Simulation summary

According to DFT (r2SCAN), RbInO₂ (space group I4̄2d, #122) has a mean atomic volume of 19.2 Å3/atom.
According to DFT (r2SCAN), Sm₃CuSnS₇ (space group P6₃, #173) has a mean atomic volume of 22.2 Å3/atom.
According to DFT (r2SCAN), Pd₅Ga₃ (space group Pbam, #55) has a mean atomic volume of 14.6 Å3/atom. Experiment gives Pd5Ga3 (Pbam) a volume of 14.35 Å³/atom (diffraction).
At the DFT (PBE) level, fluorite-type AuIn₂ (+2% [110] uniaxial strain) shows a mean atomic volume of 25.1 Å3/atom. As measured, unstrained AuIn2 (Fm-3m) has a volume of 22.91 Å³/atom (diffraction).
At the DFT (r2SCAN) level, thallium bismuth telluride (space group R3̄m, #166) shows a mean atomic volume of 35.7 Å3/atom.
At the DFT (LDA) level, HfSSe (space group P3m1, #156) shows a mean atomic volume of 22.0 Å3/atom.
At the PET-MAD-S 1.6 (machine-learned potential) level, NbSiAs (space group P4/nmm, #129) shows a mean atomic volume of 16.2 Å3/atom. Measurements on it find a volume of 16.04 Å³/atom (diffraction).
According to DFT (PBE), titanium dihydride (space group P6₃mc, #186) has a mean atomic volume of 7.4 Å3/atom. Experiment gives TiH2 (Fm-3m) a volume of 7.42 Å³/atom (diffraction).
At the DFT (r2SCAN) level, Ta₃Ru₂Ga (space group P4/mmm, #123) shows a mean atomic volume of 16.1 Å3/atom.
At the r²SCAN+rVV10 level, TlPd₂Se₃ (space group R3̄m, #166) shows a mean atomic volume of 23.3 Å3/atom.
According to r²SCAN+rVV10, Ba₂ZnCl₆ (space group P3̄, #147) has a mean atomic volume of 24.7 Å3/atom.
According to DFT (r2SCAN), RbYbPt8 (space group P6/mmm) has a mean atomic volume of 22.5 Å3/atom.
According to DFT (PBEsol), hcp cadmium metal has a mean atomic volume of 20.8 Å3/atom. In experiments on it, the volume is 21.59 Å³/atom (diffraction).
At the DFT (r2SCAN) level, Y₂Rh₂Cd (space group P4/mbm, #127) shows a mean atomic volume of 20.9 Å3/atom.
At the DFT (r2SCAN) level, Li2BaPbO4 (space group C2/m) shows a mean atomic volume of 13.9 Å3/atom.
According to PET-OMat-S (machine-learned potential), cristobalite-type boron phosphate (+0.5% equibiaxial strain in (001)) has a mean atomic volume of 11.1 Å3/atom. In experiments on unstrained BPO4 (I-4), the volume is 10.38 Å³/atom (diffraction).
At the DFT (r2SCAN) level, AcGaGeO₅ (space group Pbam, #55) shows a mean atomic volume of 12.6 Å3/atom.
At the hybrid DFT (HSE06) level, matlockite-type calcium hydride chloride shows a mean atomic volume of 16.9 Å3/atom. Experiment gives it a volume of 16.96 Å³/atom (diffraction).
At the r²SCAN+rVV10 level, In₃AsSe₃ (space group P3m1, #156) shows a mean atomic volume of 27.7 Å3/atom.
At the DFT (r2SCAN) level, CaYIr4 (space group F-43m) shows a mean atomic volume of 17.8 Å3/atom.
At the revTPSS level, HfOs (space group Pm3̄m, #221) shows a mean atomic volume of 16.7 Å3/atom. Experiment gives it a volume of 16.99 Å³/atom (diffraction).
At the HSE06+D3 level, AgSbPoI₂ (space group R3m, #160) shows a mean atomic volume of 32.5 Å3/atom.
At the DFT (PBE) level, B2 TiRu (space group Pm3̄m, #221) shows a mean atomic volume of 14.7 Å3/atom. In the lab, TiRu (Pm-3m) shows a volume of 14.42 Å³/atom (diffraction).
According to DFT (PBEsol), B1 lithium chloride has a mean atomic volume of 16.2 Å3/atom. Experimentally, it has a volume of 17.00 Å³/atom (diffraction).